Simulation summary

YGaI [P3̄m1, No. 164]; r²SCAN+D3(BJ); volume: 28.6 Å³ per atom
Ta₈Mo₇S [P4mm, No. 99]; r²SCAN+rVV10; volume: 16.6 Å³ per atom
Ce₂GeCl₂ [P3̄m1, No. 164]; r²SCAN+rVV10; volume: 28.7 Å³ per atom
Nb5Pt4Cu [P4/mmm]; r²SCAN; volume: 15.9 Å³ per atom
wadsleyite-type zinc orthosilicate; PET-MAD-S 1.6 (machine-learned potential); volume: 9.9 Å³ per atom [observed: volume = 9.90 Å³/atom (diffraction)]
RuCoPt₂Al₆ [P3m1, No. 156]; GGA-PBEsol; volume: 15.1 Å³ per atom
Ca₂Pt₃Cu [R3̄m, No. 166]; r²SCAN; volume: 18.0 Å³ per atom
La₁₀Ge₃Sb₃ [P6̄2m, No. 189]; r²SCAN; volume: 32.0 Å³ per atom
Ta₃N₄ [P2₁/m, No. 11]; r²SCAN; volume: 10.3 Å³ per atom
AuSeCl₇ [P2₁/c, No. 14]; r²SCAN+rVV10; volume: 26.6 Å³ per atom [observed: volume = 27.64 Å³/atom (diffraction)]
Be4SiGe [R-3m]; PET-OMAD-S (machine-learned potential); volume: 12.4 Å³ per atom
Tl₂NiPu₃O₁₂ [C2/m, No. 12]; r²SCAN; volume: 16.7 Å³ per atom
βII-trilithium vanadate; r²SCAN+rVV10; volume: 10.3 Å³ per atom [observed: volume = 10.65 Å³/atom (diffraction)]
Bi₂OS₂ [P4/nmm, No. 129], (001) plane strained biaxially by -1.5%; r²SCAN+D3(BJ); volume: 21.3 Å³ per atom
CdZn₄Te₅ [P3m1, No. 156]; r²SCAN+rVV10; volume: 29.4 Å³ per atom
Ta₂AgAl [I4/mmm, No. 139]; SCAN; volume: 16.6 Å³ per atom
dimolybdenum nitride (Mo₂N) [I4₁/amd, No. 141]; GGA-PBEsol; volume: 11.8 Å³ per atom [observed: volume = 11.76 Å³/atom (diffraction)]
GdAu₃O₆ [P3̄, No. 147]; PBE0; volume: 13.6 Å³ per atom
C₁₁H₁₅NO₃ [P1̄, No. 2]; r²SCAN+rVV10; volume: 8.3 Å³ per atom
Ca₃AgAu₂ [Cmmm, No. 65]; r²SCAN; volume: 23.9 Å³ per atom
Mg₄NiRh [Cmmm, No. 65], (010) plane strained biaxially by -2%; HISS; volume: 16.3 Å³ per atom
SrMgSi [P4/nmm, No. 129]; vdW-DF-cx; volume: 25.4 Å³ per atom
Al₃P₂As [P4̄m2, No. 115]; r²SCAN; volume: 21.3 Å³ per atom
ZrPt₆Ag [Cmmm, No. 65], P4/mmm-type ordering; SevenNet-l3i5 (machine-learned potential); volume: 16.4 Å³ per atom